Formula; Symmetry; Functional; Remark; Result; experimental value
orthorhombic NpAgFrSe3; Cmcm, No. 63; r2SCAN+rVV10; -; "energy above the hull (EAH) 0.0 meV atom⁻¹; density 7.28 g/cm^3; formation enthalpy with spin-orbit coupling -1.319 eV/atom"; -
monoclinic ordered InP0.6As0.4; C2, No. 5; SG4; -; enthalpy of formation -0.15 eV/atom; -
tetragonal CuPd2Fe; I4/mmm, No. 139; r2SCAN; -; "C11 245 GPa; C12 131 GPa; C13 163 GPa; C33 218 GPa; C44 104 GPa; C66 90.9 GPa"; -
orthorhombic NiMg2; Fddd, No. 70; r2SCAN; -; "bare Drude plasma energy 4.64 eV; minimum unscreened plasma energy over polarizations 3.90 eV; lowest-energy plasmon 11.69 eV; Q_LSP (−ε′/ε″) at 633 nm 0.14; percentage of solar radiation absorbed by an opaque slab 33 %; VLT (10 nm film) 22 %"; -
triclinic ordered Cd0.25Hg0.25Zn0.5Se0.75Te0.25; P1, No. 1; r2SCAN+D3(BJ); doubtful: it includes the strain energy of another functional's geometry; enthalpy of formation -0.58 eV/atom; -
magnesite (MgCO3); R-3c; r2SCAN; -; "K/G 1.64; longitudinal sound velocity 8.40 km s⁻¹; shear-wave speed c_s 4.87 km s⁻¹; average sound speed v_avg 5.41 km s⁻¹; Debye characteristic temperature 766 K; theoretical minimum κ_L 2.3 W/(m·K)"; longitudinal speed of sound = 8.2 km/s (magnesite), transverse speed of sound = 4.751 km/s (calcite type, 298 K, Hill average from measured single-crystal stiffnesses, ultrasonic pulse), Debye temperature = 746.8 K (single crystal, 298 K, from elastic constants, Hill average from single-crystal elastic constants, ultrasonic pulse)
orthorhombic CuBa2O3; Immm, No. 71; r2SCAN; -; "vibrational free energy F_vib at T = 50 K 42 meV atom⁻¹; vibrational free energy F_vib at T = 100 K 39 meV atom⁻¹; vibrational free energy F_vib at T = 200 K 24 meV atom⁻¹; vibrational free energy F_vib at T = 298 K -1 meV atom⁻¹; vibrational free energy F_vib at T = 600 K -118 meV atom⁻¹; vibrational free energy F_vib at T = 1000 K -332 meV atom⁻¹"; -
orthorhombic SnZnPdRu; Pmmm, No. 47; r2SCAN; -; "C_abs/V of a small sphere in water (400–700 nm) 16 μm²/μm³; C_abs/V of a small sphere in water (700–1350 nm) 6.3 μm²/μm³"; -
cubic TiGaSr2O6; Fm-3m, No. 225; r2SCAN; -; "Ga 4s electron count per atom (filled states) 0.4; Ga 4s-band center vs. E_F (occupied states) -5.86 eV; Ga 4p electron count per atom (filled states) 0.7; Ga 4p-band center vs. E_F (occupied states) -3.71 eV; Ti 3d electron count per atom (filled states) 2.0; Ti 3d-band center vs. E_F (occupied states) -3.00 eV"; -
Dy3Co2Ge4; C2/m; r2SCAN; -; "Co–Ge nearest-neighbor distance 2.34 Å; Dy–Co nearest-neighbor distance 2.88 Å; Dy–Ge nearest-neighbor distance 2.96 Å"; -
monoclinic Mn3Si3O10; C2/c, No. 15; r2SCAN+U; -; "shear modulus 54.7 GPa; Young modulus 134 GPa; Poisson's ratio σ 0.22; density 3.61 g/cm^3; hydrostatic bulk modulus 67.6 GPa; universal anisotropy index A^U 1.2"; -
cubic Ho2O3; -; r2SCAN+rVV10; -; volume per atom 14.4 Å^3/atom; volume = 14.80 Å³/atom (diffraction)